Computed values

ZrTiCSe (P6_3mc, No. 186) was studied in r2SCAN, where its formation energy equals -1.28 eV/atom. Within r2SCAN, Mg4NiGa3 (Pmm2) is found to have a Ni 3d projected DOS at the Fermi level (states/eV per Ni atom) of 0.48, a Ga 4s projected DOS at the Fermi level (states/eV per Ga atom) of 0.051 and a Ga 4p projected DOS at the Fermi level (states/eV per Ga atom) of 0.43. Within r2SCAN, Ta2Nb3Ru3 (R3m, No. 160) is found to have an unscreened Drude plasma energy of 4.13 eV, a lowest unscreened intraband plasma energy over electric-field directions of 3.62 eV, a lowest volume plasmon energy Ep of 11.04 eV, a solar absorptance at zero transmittance of 37 %, a fraction of daylight transmitted by a 10-nm-thick film of 10 % and a bandwidth of hyperbolic dispersion of 0.00 eV. Within HSE06, Rb2ScV3F12 (R-3m) is found to have a largest magnitude of the magnetisation integrated over one V-centred atomic sphere of 2.02 Bohr magnetons. Within r2SCAN, Pd12SiBi3 (P4/mmm, No. 123) is found to have a ρλ along the worst axis of 20.0 ×10⁻¹⁶ Ω m². Gd3Mg3TlIn2 (P-62m) was studied in r2SCAN, where its NN Mg–In separation equals 2.94 Å, its NN Mg–Tl separation equals 2.98 Å and its NN Gd–In separation equals 3.25 Å. Zr5CBi3 (P6_3/mcm, No. 193) was studied in r2SCAN, where its average Bader charge of Zr equals 1.27 e, its average Bader charge of C equals -2.05 e and its average Bader charge of Bi equals -1.43 e. Within r2SCAN+rVV10, ethylenediammonium tetrachlorocadmate (C2H10CdCl4N2) (P2_1/c, No. 14) is found to have a maximum phonon frequency of 3233 cm⁻¹, a frequency of the uppermost LO branch as q → 0 of 3233 cm⁻¹, an average phonon frequency of 1112 cm⁻¹, a first-moment Debye temperature of 2133 K, a largest phonon DOS gap of 1386 cm⁻¹ and a vibrational zero-point energy of 206.8 meV atom⁻¹. Within r2SCAN, YAg2Ga2 (I4/mmm) (at 7.5 GPa) is found to have a volume change of -6.706 %. Within PET-OMat-S+D3(BJ) (machine-learned potential), C13H12N2O2 (P-1) (at 1 GPa) is found to have a volume of 8.7 A^3/atom. As measured, C13H12N2O2 (P-1) at ambient pressure has a volume of 10.06 Å³/atom (298 K, diffraction). Tin at the indium position (SnIn) in CuMg2InS4 (I-42m, No. 121) (growth conditions most conducive to defect formation) was studied in r2SCAN with HSE06 band edges, where its formation energy for EF in the middle of the band gap equals 0.44 eV. The (010) surface of Ir2Zn2B (Cmcm) (ending in 2 Zn over Zn) was studied in r2SCAN, where its azimuthally averaged tensile surface stress equals 1.3 N/m. Ag2ZnO2 (Ibam, No. 72) was studied in r2SCAN (remark: doubtful), where its average ε∞ equals 5.096 and its long-wavelength refractive index n∞ averaged over polarisation directions equals 2.257. Within r2SCAN, Y2Ti3O9 (Pnma, No. 62) is found to have an elastic shear modulus of 101 GPa, a Young's modulus of 256 GPa, a Poisson's ratio of 0.27, a density of 4.71 g/cm3, a modulus of hydrostatic compression of 184 GPa and a universal anisotropy index A^U of 0.12. K3Tb2TmSe6 (C2/m, No. 12) was studied in r2SCAN+rVV10, where its formation energy equals -2.06 eV/atom. hexagonal boron nitride (uniaxial strain ε = -0.5% along [11-20]) was studied in rev-vdW-DF2, where its lowest zone-center optical phonon frequency (negative if imaginary) equals 45.70 cm⁻¹, its average lattice thermal conductivity at room temperature equals 198.8 W/mK, its lattice thermal conductivity perpendicular to the c axis at room temperature equals 295.5 W/mK, its lattice contribution to the c-axis thermal conductivity at room temperature equals 5.510 W/mK and its orientation-averaged phonon thermal conductivity at room temperature for isotopically pure material equals 245.1 W/mK. When unstrained BN (P63/mmc) is measured, the thermal conductivity is 4.8 W/(m K) (along c, 295 K, time-domain thermoreflectance). When unstrained BN (hexagonal, P63/mmc) is measured, the thermal conductivity is 0.19 W/(cm K) (ceramic, 323 K, hot-pressed, parallel to pressing direction) and the thermal conductivity is 585 W/(m K) (in the basal plane, bulk, boron-10 isotopically enriched). Mg2HgZnTe4 (Pmm2, No. 25) was studied in r2SCAN+rVV10, where its conduction-band effective mass equals 0.14 m₀. The (0 0 1) surface of C10H14CdN4O4 (P-1, No. 2) (outermost layer H, subsurface H and H, from the bulk band edges) was studied in r2SCAN+rVV10, where its valence band maximum below the vacuum level equals 5.89 eV. Within r2SCAN with HSE06 band edges, a strontium-on-yttrium antisite (SrY) in strontium yttrium oxide (SrY2O4) (Cmcm, No. 63) (growth conditions most conducive to defect formation) (remark: further charges may be stable) is found to have an E_f(q = +1, EF = E_VBM) of 1.88 eV, an E_f(q = 0, EF = E_VBM) of 1.47 eV and an E_f(q = -1, EF = E_VBM) of 2.55 eV. Within r2SCAN, Sn-119 Moessbauer spectrometry of Mg2Ru5SnSi2 (P4/mbm, No. 127) is found to have an isomer shift (IS) at the Sn site relative to CaSnO3 or SnO2 of 1.43 mm/s, a nuclear quadrupole splitting of Sn of -0.80 mm/s, an electric field gradient Vzz at Sn of 9.66 ×10²¹ V/m² and an EFG asymmetry (Sn) of 0.00. Within HSE06, CaSnO3 (R-3) is found to have a theoretical bandgap of 4.80 eV. Measurements on CaSnO3 (R-3) find a band gap of 4.4 eV (powder, optical absorption). Within r2SCAN+U+rVV10, Fe7Sb10O18Cl8 (P-1) is found to have an effective mass of holes at 17° to the ac-plane normal of 35 m₀. Within HSE06 + SOC, mobile electrons in SnAs4Te7 (P-3m1, No. 164) is found to have a thermopower at room temperature for a doping level of 1e+18 cm⁻³ of -173 uV/K, a thermopower at room temperature for a doping level of 1e+19 cm⁻³ of -108 uV/K and a thermopower at room temperature for a doping level of 1e+20 cm⁻³ of -67 uV/K. Within r2SCAN, MgTaNbO6 (P21212) (at 600 K) is found to have a third-order anharmonic force in classically sampled thermal configurations as a percent of the harmonic force of 19, a 4ph percentage of the scattering rate of heat-carrying modes of 6 and a wave-like tunneling share of κL in percent of 26. Within r2SCAN, Pd7Ni (Fm-3m, No. 225) is found to have an electronic density of states near the Fermi level (within about 0.2 eV) of 1.287 states/eV per atom, a near-EF spin polarization of -69.93 % and a maximum site-projected spin moment of 1.155 Bohr magnetons. A neutral nitrogen vacancy (VN) in Mn7InN2 (P4/mmm, No. 123) (40 atoms per supercell, pure elements as reference) was studied in MACE-MPA-0 (machine-learned potential), where its E_f equals 1.61 eV. Within r2SCAN, Pr2Pd2Cd (P4/mbm, No. 127) is found to have an electric field gradient Vzz at Pd of 9.24 ×10²¹ V/m², an EFG asymmetry (Pd) of 0.46, an abs(CQ) for Pd of 148 MHz, a Pd NQR frequency ν_NQR (highest line) of 42.6 MHz, an electric field gradient Vzz at Cd of 4.72 ×10²¹ V/m² and an EFG asymmetry (Cd) of 0.00. Within r2SCAN, K2Ge2TaNbO10 (Pna2_1, No. 33) is found to have a volume of 15.5 A^3/atom. Bi3Se3O2 (I4/mmm, No. 139) was studied in SevenNet-0+D3(BJ) (machine-learned potential), where its formation energy equals -0.79 eV/atom. Within r2SCAN, La3Ga5NbO14 (C2) is found to have a hole effective mass along c of 6.9 m₀. Within r2SCAN, Ba2In3Sn (Cm) is found to have an elastic shear modulus of 18.0 GPa, a Young's modulus of 45.7 GPa, a Poisson's ratio of 0.27, a density of 6.13 g/cm3, a modulus of hydrostatic compression of 31.5 GPa and a universal anisotropy index A^U of 1.7. Within r2SCAN, Mg2PN3 (Cmc2_1, No. 36) (300 K) is found to have a lattice thermal conductivity of 28 W/mK, a phonon thermal conductivity of the isotopically pure crystal of 28 W/mK, a κph with boundary scattering for 100 nm grains of 14 W/mK, a thermal diffusivity of the lattice of 11 mm²/s, an isochoric volumetric heat capacity of 2.43 MJ/(m³ K) and a specific-heat-weighted anharmonic phonon linewidth in percent of frequency of 0.91.